Fe2Ge [I4/mmm] was studied in r2SCAN+SOC, where its total spin magnetisation (μ₀M_spin) equals 1.61 T.

Within r2SCAN+SOC, V4FeGe3 [I4/mcm] is found to have a total spin magnetisation (μ₀M_spin) of 0.30 T.

KBeVTe<sub>3</sub> [P2<sub>1</sub>/m, No. 11] was studied in r2SCAN+SOC, where its total spin magnetisation (μ₀M_spin) equals 0.14 T.

Within r2SCAN+SOC, CoPd [Pmma, No. 51] is found to have a total spin magnetisation (μ₀M_spin) of 1.08 T. Experiment gives CoPd (alloy, Fm-3m) a saturation moment per atom of 1.165 μB (magnetic induction).